DFT results

Task: estimate the r2SCAN result for TaScN2 [No. 194].
Answer: bulk modulus K 293 GPa

Task: estimate the r2SCAN result for NbLa5N6 [No. 12].
Answer: bulk modulus K 145 GPa

Q: What does r2SCAN+rVV10 give for C16H12CdCl2N4O2 [No. 15]?
A: The bulk modulus K is 15 GPa.

Q: What does PBEsol give for Li2Ag4CaSr5 [No. 12]?
A: The bulk modulus K is 26 GPa.

Q: What does r2SCAN give for Be5MnHf3 [No. 189]?
A: The bulk modulus K is 120 GPa.

Task: estimate the PET-OMAD-S (machine-learned potential) result for Mg4SSe2Te [No. 12].
Answer: bulk modulus K 58 GPa

Q: What does r2SCAN give for Ga9Ni13 [No. 12]?
A: The bulk modulus K is 175 GPa.

Task: estimate the r2SCAN result for Cu2YbLiP2 [No. 164].
Answer: bulk modulus K 92 GPa

Q: What does r2SCAN give for GaPd4MgLi4 [No. 65]?
A: The bulk modulus K is 45 GPa.

Task: estimate the r2SCAN+rVV10 result for AlMg2AgS4 [No. 121].
Answer: bulk modulus K 66 GPa

Task: estimate the r2SCAN result for Pt2RhMg3Y3 [No. 189].
Answer: bulk modulus K 89 GPa

Task: estimate the r2SCAN result for IrOs2P6 [No. 58].
Answer: bulk modulus K 211 GPa

Q: What does r2SCAN give for ScZr2Co4Ge2Si2 [Immm]?
A: The bulk modulus K is 146 GPa.

Q: What does SevenNet-0 (machine-learned potential) give for Ta5MoCN5 [P3m1]?
A: The bulk modulus K is 314 GPa.

Task: estimate the r2SCAN result for Ni2Ho5Sb [No. 140].
Answer: bulk modulus K 70 GPa

Q: What does PBEsol give for barium tin oxide (BaSnO3) [No. 63]?
A: The bulk modulus K is 130 GPa.
In experiments on BaSnO3 (cubic, Pm-3m), the bulk modulus is 146 GPa (ceramic).

Q: What does r2SCAN give for 6H-perovskite Ir2TiBa3O9?
A: The bulk modulus K is 151 GPa.

Task: estimate the r2SCAN result for Cu2LiAsS4 [No. 121].
Answer: bulk modulus K 62 GPa

Task: estimate the r2SCAN result for IrMo4Nb5 [No. 123].
Answer: bulk modulus K 233 GPa

Task: estimate the r2SCAN result for Fe2La3C6 [No. 11].
Answer: bulk modulus K 88 GPa

Task: estimate the r2SCAN result for monoclinic wolframite-type copper(II) tungstate.
Answer: bulk modulus K 145 GPa
In the lab, CuWO4 (triclinic cuproscheelite, P-1) shows a bulk modulus of 139 GPa (high-pressure powder x-ray diffraction).

Task: estimate the r2SCAN result for Al4AuCo2 [No. 44].
Answer: bulk modulus K 147 GPa

Task: estimate the r2SCAN result for GaPt6Mo [No. 123].
Answer: bulk modulus K 253 GPa

Task: estimate the r2SCAN result for Sn3InBa4 [No. 25].
Answer: bulk modulus K 29 GPa